DFT results

monoclinic FrK5Cl6 [C2/m] by r2SCAN+rVV10 → mean atoms-in-molecules (AIM) basin volume for Fr 42.4 Å3, mean atoms-in-molecules (AIM) basin volume for K 21.9 Å3, mean atoms-in-molecules (AIM) basin volume for Cl 39.6 Å3
Ag2CdSnSe3S [Cm], holes by r2SCAN + SOC (remark: The undoped crystal's own electrons and holes change the coefficient by 10 μV/K or more up to 10¹⁹ per cm³ at 600 K and up to 10²⁰ at 900 K, and the second set's often at heavier doping and lower temperature too. Those values, of which some even have their sign reversed, hang on the gap, and on giving electrons and holes the same relaxation time. r2SCAN usually makes a gap too narrow. HSE06 gives these bands a gap of 0.81 eV) → thermopower S with 1e+18 carriers/cm³ at 600 K -77 μV K⁻¹, thermopower S with 1e+19 carriers/cm³ at 600 K 370 μV K⁻¹, thermopower S with 1e+20 carriers/cm³ at 600 K 258 μV K⁻¹, thermopower S with 1e+21 carriers/cm³ at 600 K 126 μV K⁻¹
orthorhombic HfMo2O [Cmmm] by LAK → mean atomic volume 15.1 Å³/atom
rhombohedral In2Al3P4Sb [R3m], +2% biaxial strain in the (11-20) plane, other dimensions held by DFT-PBEsol → wavenumber of the lowest-lying optical phonon at the Brillouin zone centre (negative if imaginary) 41.14 cm-1
monoclinic Na3BeO3 [P2_1/c] by hybrid DFT (HSE06) → theoretical direct gap E_g^dir 2.32 eV
hexagonal CaMo6Te6 [P-6] by r2SCAN+rVV10 (remark: metallic, and in good metals electrons carry most of the heat) → B/G ratio 1.77, longitudinal speed of sound 3.45 km s⁻¹, speed of sound (transverse waves) 1.96 km s⁻¹, v_m 2.18 km s⁻¹, Debye temp. 221 K, minimum lattice thermal conductivity 0.48 W/mK
fcc Co by MEAM (force field) → compression modulus 195 GPa [observed: bulk modulus 182 GPa (300 K)]
MnP-type PdGe by DFT (r2SCAN) → unscreened free-carrier plasma energy ħω_p 5.16 eV, minimum unscreened plasma energy over polarizations 4.59 eV, ħω of the lowest plasmon 17.84 eV, opaque-surface solar absorptance α_sol 41 %, T_lum (film thickness 10 nm) 20 %, spectral width of the hyperbolic regime 0.00 eV
half-Heusler VRuSb by DFT (r2SCAN) (remark: the crystal is unstable) → Δ_rE for release of Sb(s) 0.09 eV per Sb atom
monoclinic Na2CuMnO4 [P2/m] by DFT (r2SCAN) → mean-field ordering temperature 273 K, spin wave (SW) bandwidth W_SW 35 meV, smallest spin wave velocity 1.0 km s⁻¹
trigonal PdAuPtSn2 [P3m1] by DFT (r2SCAN) → wavenumber of the lowest-lying optical phonon at the Brillouin zone centre (negative if imaginary) 41.05 cm-1
cubic InAs(100)/cubic GaSb(100), coincidence cell 2 by r2SCAN+rVV10 with HSE06 band edges (remark: this method missed its lab check) → CBO (InAs − GaSb) -0.89 eV [observed: the interface of InAs with GaSb: conduction band offset 0.88 eV (GaSb's edge is the higher, 300 K)]
monoclinic ZrWSe2Te2 [P2/m] by hybrid DFT (HSE06) (remark: doubtful: it includes the strain energy of another functional's geometry) → formation energy per atom -0.62 eV/atom
HfZr2TiO8 [P-42m], +0.5% biaxial strain in the (100) plane by RS-DDH → theoretical band-gap energy 5.41 eV
orthorhombic Mg2ZnSe2S [Cmc2_1], V_S by r2SCAN with HSE06 band edges → zero-phonon energy for hole capture at a centre of charge +1 1.90 eV, relaxation energy for hole capture in charge state +1 1.19 eV, avg. phonon energy (h⁺ capture at q = +1) 21 meV, lower bound to the Huang-Rhys S factor for hole capture at a centre in charge state +1 55.5, ΔE_b (classical, nonradiative hole capture, q = +1) 0.11 eV, luminescence peak if a centre of charge +1 captures a hole radiatively 0.72 eV
orthorhombic K2LiMnP2 [Ibam] by DFT (r2SCAN) → zz component of the P electric-field-gradient tensor in its principal axis system 1.80 ×10²¹ V/m², EFG asymmetry (P) 0.82
tetragonal Sc2MgAg3 [P4/mmm] by DFT (r2SCAN) → d_NN(Mg–Ag) 2.90 Å, d_NN(Sc–Ag) 2.94 Å
tetragonal RbAu4Ga4 [I4/m] by DFT (r2SCAN) → bulk resistivity times mean free path along the axis where the product is largest 32.9 ×10⁻¹⁶ Ω m²
Y5Sc5Sn6 [Amm2] by DFT (r2SCAN) → mean atomic volume 25.8 Å³/atom
Ruddlesden–Popper Nd2Ti2O5S2 by r2SCAN + SOC (remark: The undoped crystal's own electrons and holes change the coefficient by 10 μV/K or more up to 10¹⁸ per cm³ at 900 K, and the second set's often at heavier doping and lower temperature too. Those values hang on the gap, and on giving electrons and holes the same relaxation time. r2SCAN usually makes a gap too narrow. In the DFT code and without spin-orbit coupling, HSE06 gives these bands a gap of 2.02 eV) → Seebeck tensor component S_aa at 600 K without doping 8 μV K⁻¹, Seebeck tensor component S_aa at 900 K without doping -70 μV K⁻¹, intrinsic c-axis thermopower at 600 K 1334 μV K⁻¹, intrinsic c-axis thermopower at 900 K 919 μV K⁻¹
orthorhombic CoPd2Se2 [Ibam] by DFT (r2SCAN) → mean atomic volume 16.0 Å³/atom
CrB-type TaB(010) on a cubic BaMoO3(100) substrate by r2SCAN+rVV10 → work of separation W_sep 3.78 J m-2, smallest cross-interface atomic separation 2.09 Å, contact potential V_c 1.21 eV
tetragonal Yb3SbI2Br [P4/mmm] by r2SCAN+rVV10 → formation energy per atom -1.62 eV/atom
GaV2O6 [P42nm] by r2SCAN+U → energy separation to the next valence band of the same spin 0.00 eV